Calculated properties

- wurtzite CdS (P6₃mc, #186), (0001) biaxial strain, ε = +1%: PET-OMat-S (machine-learned potential) volume per atom 26.5 Å³ per atom [observed: unstrained CdS (P63mc): volume 25.12 Å³/atom (diffraction)]
- triclinic Ti₉Fe₅O₂₆ (P1̄, #2): r²SCAN+U volume per atom 10.4 Å³ per atom
- InGaN2 (P-4m2): revPBE volume per atom 14.3 Å³ per atom
- tetragonal HgMg₃Sr (P4/nmm, #129): PBEsol volume per atom 26.1 Å³ per atom
- hexagonal SnNaAs (P6₃mc, #186): r2SCAN volume per atom 27.3 Å³ per atom
- tetragonal AlCuRu (I4mm, #107): PBEsol volume per atom 12.8 Å³ per atom
- orthorhombic MgSrGe (Pnma, #62): PBE volume per atom 26.2 Å³ per atom
- rhombohedral YNa₃Br₆ (R3̄, #148): r²SCAN+rVV10 volume per atom 30.3 Å³ per atom
- orthorhombic TaSF₃ (Immm, #71): r²SCAN+rVV10 volume per atom 18.2 Å³ per atom
- cassiterite (SnO₂), (001) biaxial strain, ε = +1.5%: rigid-ion Morse (force field) volume per atom 12.2 Å³ per atom [observed: unstrained SnO2 (P42/mnm): volume 11.97 Å³/atom (diffraction)]
- cubic MnCsO₄ (F4̄3m, #216): r2SCAN volume per atom 20.7 Å³ per atom [observed: MnCsO4 (Pnma): volume 19.32 Å³/atom (diffraction)]
- LiCo2Ge (Fm-3m): r2SCAN volume per atom 10.6 Å³ per atom [observed: volume 11.41 Å³/atom (diffraction)]